DFT results

Within DFT-HSE06, the nitrogen-nitrogen pair (NO–NO) in B1 MgO (remark: shallow levels aren't counted) is found to have a lowest stable charge of -2 e.

FrInS₂ (C2/c) was studied in DFT-r2SCAN, where its density equals 4.594 g/cm³, its mean distance to the nearest neighbour equals 2.795 Å, its lattice constant a equals 8.045 Å, its lattice constant b equals 12.37 Å, its lattice constant c equals 6.447 Å and its β of the conventional cell equals 115.0 °.

An oxygen vacancy (VO) in Na₃SbO₃ (I4̄3m) was studied in r2SCAN with HSE06 band edges (remark: further charges may be stable), where its transition level above valence band (+2/+1) equals 0.51 eV, its transition level below conduction band (+2/+1) equals 3.58 eV, its transition level above valence band (+1/0) equals 1.84 eV and its transition level below conduction band (+1/0) equals 2.25 eV.

Within r2SCAN+U, CrVO₄-III (T/K = 600) is found to have a cubic forces at classical thermal displacements percent of harmonic of 19, a four phonon percent of heat carrying phonons scattering of 7 and a tunnelling percent of conductivity of 3.

Within r2SCAN+rVV10, B2 SmRh (100) grown on orthorhombic GaO₂H (100) is found to have a shortest distance across of 2.38 Å and an interface dipole of 0.27 eV.

Within DFT-r2SCAN, Sr3Mg11 (Immm) is found to have a resistivity times mean free path along worst axis of 23.1 ×10⁻¹⁶ Ω m².

The (110) face of Ca₂RhCuIn (Imm2) (terminated by a half-occupied layer of In over Ca) was studied in DFT-r2SCAN, where its outer atoms move out from slab middle (In) equals -0.12 Å.

KScIn₂I₅Cl (P1) was studied in DFT-r2SCAN, where its lowest optical phonon at the zone centre (negative if imaginary) equals 27.19 cm⁻¹.

Fe₂RhCl₈ (Cm) was studied in r2SCAN+U+rVV10, where its electrons per atom (filled shells, Fe 3d) equals 6.0, its band centre from the valence band top (filled shells, Fe 3d) equals -5.08 eV, its electrons per atom (filled shells, Rh 4d) equals 7.6, its band centre from the valence band top (filled shells, Rh 4d) equals -2.63 eV, its electrons per atom (filled shells, Cl 3p) equals 5.4 and its band centre from the valence band top (filled shells, Cl 3p) equals -3.06 eV.

Within r2SCAN+rVV10, TlPuS2 (P63/mmc) is found to have an energy above hull of 0.0 meV/atom, a cohesive energy of 4.57 eV/atom, a density of 7.90 g/cm³ and a formation energy with spin-orbit coupling of -1.460 eV/atom.

Conduction electrons in CuAsO₃ (R3̄) was studied in r2SCAN + spin-orbit coupling (remark: The undoped crystal's own electrons and holes change the coefficient by 10 μV/K or more up to 10²⁰ per cm³ at 300 K, up to 10²⁰ at 600 K and up to 10²⁰ at 900 K, and the second set's often at heavier doping and lower temperature too. Those values hang on the overlap, and on giving electrons and holes the same relaxation time. r2SCAN can close a real gap. HSE06 gives these bands a gap of 0.80 eV), where its Seebeck coefficient at 600 K (doping 1e+18 per cm³) equals -60 μV/K, its Seebeck coefficient at 600 K (doping 1e+19 per cm³) equals -60 μV/K and its Seebeck coefficient at 600 K (doping 1e+20 per cm³) equals -59 μV/K.

Zn₃Ga₄Hf₈N₈S₂Cl₄ (P3̄) was studied in r2SCAN+rVV10, where its density equals 7.59 g/cm³, its cohesive energy equals 5.70 eV/atom and its states at Fermi level equals 0.112 per eV per atom.

Within DFT-r2SCAN, Ca3N2 (I4/m) is found to have a shear modulus of 14 GPa and a Young's modulus of 35 GPa.

ilmenite-type LiNbO₃ was studied in DFT-r2SCAN, where its field gradient Vzz (Li) equals 0.051 ×10²¹ V/m², its field gradient's asymmetry (Li) equals 0.00, its quadrupole coupling size (Li) equals 0.050 MHz, its highest NQR line (Li) equals 0.025 MHz, its field gradient Vzz (Nb) equals 8.08 ×10²¹ V/m² and its field gradient's asymmetry (Nb) equals 0.00. Measurements on LiNbO3 (R3c) find a quadrupole coupling of 0.0552 MHz (for Li, for ⁷Li).

SrCaAuAl (Amm2) was studied in r2SCAN+D3(BJ)+SOC (remark: doubtful: it includes the strain energy of another functional's geometry), where its formation energy equals -0.51 eV/atom.

In₄AlSb₅ (R3m) was studied in DFT-r2SCAN (remark: doubtful: two programs disagree under PBEsol), where its lattice thermal conductivity along the c axis at 300 K equals 8.834 W/(m K).